Simulation summary

1. Rb<sub>2</sub>TeO<sub>2</sub>F<sub>4</sub> [I4/m, #87], Cs<sub>Rb</sub> center, 1 out of 8: rev-vdW-DF2 calculated largest energy gap near the Fermi level 3.257 eV, calculated energy gap between occupied and unoccupied states 3.257 eV
2. Ga2Al5N7 [Imm2], C substituting for N (site 2 of 4), 14.3% C: LAK calculated largest energy gap near the Fermi level 2.248 eV, calculated energy gap between occupied and unoccupied states 0.000 eV
3. hexagonal NiBaO3 [P6_3mc, #186], Au replacing Ni (AuNi), substitution level 1/6: optB86b-vdW calculated largest energy gap near the Fermi level 0.975 eV, calculated energy gap between occupied and unoccupied states 0.000 eV
4. CuInSiTe<sub>4</sub> [I-4, #82], Se<sub>Te</sub> center, 1 out of 20: B3PW91 calculated largest energy gap near the Fermi level 2.212 eV, calculated energy gap between occupied and unoccupied states 2.212 eV
5. ordered InP<sub>0.625</sub>As<sub>0.375</sub> [P3m1, #156]: DFT-HSE06 calculated largest energy gap near the Fermi level 0.943 eV, calculated energy gap between occupied and unoccupied states 0.943 eV
6. monoclinic barium carbonate: DFT-HSE06 calculated largest energy gap near the Fermi level 6.258 eV, calculated energy gap between occupied and unoccupied states 6.258 eV
7. Mg<sub>6</sub>SnO<sub>8</sub> [Fm-3m, #225], Cu<sub>Mg</sub> center, 1 out of 24: r2SCAN+rVV10 (remark: doubtful) calculated largest energy gap near the Fermi level 2.373 eV
8. MoBr3 [Pmmn]: DFT-HSE06 calculated largest energy gap near the Fermi level 3.008 eV, calculated energy gap between occupied and unoccupied states 3.008 eV, maximum spin magnetic moment on a single atom 2.300 Bohr magnetons
9. Ge7S3SeTe3 [P1], C substituting for Ge (site 3 of 7), 1 in 14: DFT-HSE06 calculated largest energy gap near the Fermi level 0.273 eV, calculated energy gap between occupied and unoccupied states 0.273 eV
10. Hg<sub>6</sub>SeTe<sub>5</sub> [P2, #3]: LAK calculated largest energy gap near the Fermi level 1.078 eV, calculated energy gap between occupied and unoccupied states 1.078 eV
11. Pb<sub>5</sub>SnSSe<sub>5</sub> [P1, #1]: GW (G0W0 from r2SCAN) calculated largest energy gap near the Fermi level 0.452 eV, calculated energy gap between occupied and unoccupied states 0.452 eV
12. In<sub>3</sub>Al<sub>3</sub>P<sub>5</sub>Sb [Pm, #6]: DFT-HSE06 calculated largest energy gap near the Fermi level 0.889 eV, calculated energy gap between occupied and unoccupied states 0.889 eV
13. Sr2ZnO3 [Pnma], S substituting for O (site 1 of 3), 1 in 24: DFT-HSE06 calculated largest energy gap near the Fermi level 4.181 eV, calculated energy gap between occupied and unoccupied states 4.181 eV
14. chalcopyrite zinc silicon phosphide [I-42d, #122], Sb<sub>Zn</sub> center, 1 out of 10: DFT-r2SCAN calculated largest energy gap near the Fermi level 0.739 eV, calculated energy gap between occupied and unoccupied states 0.000 eV [experiment: ZnSiP2 (chalcopyrite, I-42d): band gap 2.13 eV (300 K, pseudodirect, undoped)]
15. ordered InP<sub>0.8</sub>Sb<sub>0.2</sub> [Cm, #8]: DFT-HSE06 calculated largest energy gap near the Fermi level 0.709 eV, calculated energy gap between occupied and unoccupied states 0.709 eV
16. alpha-PbO2-type tin dioxide [Pbcn, #60]: GW (G0W0 from r2SCAN) calculated largest energy gap near the Fermi level 3.359 eV, calculated energy gap between occupied and unoccupied states 3.359 eV [experiment: SnO2 (Pbcn): band gap 3.74 eV (film, optical transmission)]
17. stannite Cu<sub>2</sub>HgSiTe<sub>4</sub>, Nb<sub>Hg</sub> center, 1 out of 5: DFT-HSE06 calculated largest energy gap near the Fermi level 0.556 eV
18. MgTl2ZnF6 [Fm-3m], Au substituting for Zn, 1 in 4: DFT-r2SCAN calculated largest energy gap near the Fermi level 2.921 eV, calculated energy gap between occupied and unoccupied states 0.000 eV
19. ordered In<sub>0.4</sub>Ga<sub>0.6</sub>P [C2, #5], Cd<sub>Ga</sub> center (site 2 of 2), 16.7% Cd substitution: DFT-HSE06 calculated largest energy gap near the Fermi level 1.755 eV, calculated energy gap between occupied and unoccupied states 0.000 eV [experiment: In0.4Ga0.6P (alloy, F-43m): optical gap 1.85 eV (continuous film 3-3.5 nm thick on GaP(111), ion-implanted and annealed, light absorption edge extrapolation)]
20. chalcopyrite magnesium silicon arsenide, Sb<sub>As</sub> center, 1 out of 32: DFT-r2SCAN calculated largest energy gap near the Fermi level 1.482 eV, calculated energy gap between occupied and unoccupied states 1.482 eV [experiment: undoped MgSiAs2 (I-42d): optical gap 1.83 eV (at an unstated temperature)]
21. YTa<sub>3</sub>N<sub>6</sub> [P2<sub>1</sub>/m, #11], As<sub>N</sub> center (site 6 of 6), 1 out of 24: TASK (remark: doubtful: the cells may differ in a second way, such as a distortion that only some of them made, so their differences needn't come from the stated change) calculated largest energy gap near the Fermi level 1.130 eV, calculated energy gap between occupied and unoccupied states 1.130 eV
22. Mg<sub>4</sub>Zn<sub>3</sub>O<sub>7</sub> [Imm2, #44], N<sub>O</sub> center (site 4 of 7), 7.14% N substitution: DFT-HSE06 calculated largest energy gap near the Fermi level 1.945 eV, calculated energy gap between occupied and unoccupied states 1.423 eV, total magnetization of the cell 1 Bohr magnetons, maximum spin magnetic moment on a single atom 0.557 Bohr magnetons
23. scheelite-type yttrium orthovanadate: DD-r2SCANH calculated largest energy gap near the Fermi level 5.148 eV, calculated energy gap between occupied and unoccupied states 5.148 eV [experiment: YVO4 (I41/amd): band gap 3.5 eV (host of activated phosphor)]
24. MgCd5ZnTe7 [R3m]: HSE12s calculated largest energy gap near the Fermi level 1.715 eV, calculated energy gap between occupied and unoccupied states 1.715 eV